Simulation summary

2H delafossite AgAlO2(10-10) covered by tetragonal LaOF(100) was studied in r2SCAN+rVV10, where its W_sep equals 0.758 J/m^2, its minimum distance across the interface d_min equals 2.25 Å and its interfacial dipole energy equals -0.371 eV.

KLiCu2Se2 in P-3m1 was studied in r2SCAN, where its E_above_hull equals 73 meV/atom, its cohesive energy equals 3.31 eV atom⁻¹ and its mass per unit volume equals 4.63 g/cm³.

Within PBEsol, TaCu2 in I4/mmm is found to have a frequency of the lowest Γ-point optical mode (negative values denote imaginary frequencies) of 141.7 cm^-1 and a c-axis electron-phonon resistivity at 300 K of 23.01 μΩ cm.

Within r2SCAN, Ga3CaNaP4 in Pmm2 is found to have a mass per unit volume of 3.55 g/cm³, a signed distance to the hull of all other phases (positive above) of 93 meV/atom, a cohesive energy of 3.42 eV atom⁻¹ and a density of states at the Fermi level of 0.04 per eV per atom.

Within r2SCAN, chalcopyrite ZnSiAs2 is found to have an average Bader volume per Zn atom of 15.6 Å3, an average Bader volume per Si atom of 13.6 Å3 and an average Bader volume per As atom of 28.3 Å3.

Within r2SCAN, YCr2B6 in Immm is found to have a heat of formation of -0.55 eV atom⁻¹.

Within HSE06, NaAlF4 in P21/c is found to have a computed minimum direct band gap of 9.40 eV and a computed energy gap including spin-orbit interaction of 9.40 eV.

CeLi3P2 in P-3m1 was studied in r2SCAN, where its magnetic polarization J equals 0.11 T and its spin polarisation at the Fermi level equals 98 %.

Pt3Ni in C2/m was studied in r2SCAN, where its unscreened plasma frequency equals 6.06 eV, its rms Fermi velocity ⟨v_F²⟩^(1/2) equals 4.86 ×10⁵ m/s, its ρλ equals 7.62 ×10⁻¹⁶ Ω m², its ωp,min equals 4.39 eV, its max. plasma freq. equals 7.43 eV and its ρ0λ along the best axis equals 5.20 ×10⁻¹⁶ Ω m².

Within HSE06, ordered W0.5Mo0.5Se2 in P-6m2 is found to have a computed energy band gap of 1.42 eV. As measured, W0.5Mo0.5Se2 (monolayer, P63/mmc) has an optical gap of 1.57 eV (monolayer, 300 K, photoluminescence).

A neutral vacant O site in Sr6BiAlB6O18 in R-3 (Wyckoff site 18f, x = 0.03, y = 0.87, z = 0.16, O-rich chemical potential) was studied in r2SCAN, where its E_f (unrelaxed) equals 5.94 eV and its total magnetic moment change ΔM equals 0.0 μ_B.

Within HSE06, a N-on-O substitution in wolframite-type TaScO4 (4g (0.28, 0.39, 0.06)) is found to have a (0/-) level relative to the valence band maximum of 2.17 eV and a (0/-) level's depth below the conduction band minimum of 3.65 eV.